crystal & space group & measured & method & volume after relaxation with a machine-learning interatomic potential instead of DFT [Å³/atom] & MLFF formation energy E_form of the MLFF-optimised structure without DFT re-optimisation [eV per atom] & energy relative to competing phases from a machine-learning potential, on a geometry optimized with the potential but not with DFT [meV atom⁻¹] \\
\hline
TaNi2Te & P2_1/m, #11 & - & a learned potential, on a structure that the potential relaxed and DFT didn't & 17.03 & -0.254 & 143 \\
La5CSb3 & P63/mcm & - & a learned potential, on a structure that the potential relaxed and DFT didn't & 28.64 & -1.068 & -6 \\
Mg2ReN3 & C2/c, #15 & - & a learned potential, on a structure that the potential relaxed and DFT didn't & 9.65 & -0.516 & 56 \\
Ti5Si3 & Pnma, #62 & Ti5Si3 (P63/mcm): volume = 15.57 Å³/atom (diffraction); Ti5Si3 (hexagonal, P63/mcm): formation enthalpy = -0.75 eV/atom & a learned potential, on a structure that the potential relaxed and DFT didn't & 15.57 & -0.647 & 83 \\
NaBaCo2O6 & P4/mmm, #123 & - & a learned potential, on a structure that the potential relaxed and DFT didn't & 11.15 & -1.376 & 298 \\
Ba3TaF11 & Cmcm, #63 & - & a learned potential, on a structure that the potential relaxed and DFT didn't & 14.35 & -3.929 & 13 \\
Nd2Mn2O7 & Fd-3m, #227 & - & a learned potential, on a structure that the potential relaxed and DFT didn't & 11.66 & -2.796 & 3 \\
ZrBC & Cmcm, #63 & - & a learned potential, on a structure that the potential relaxed and DFT didn't & 10.58 & -0.743 & 140 \\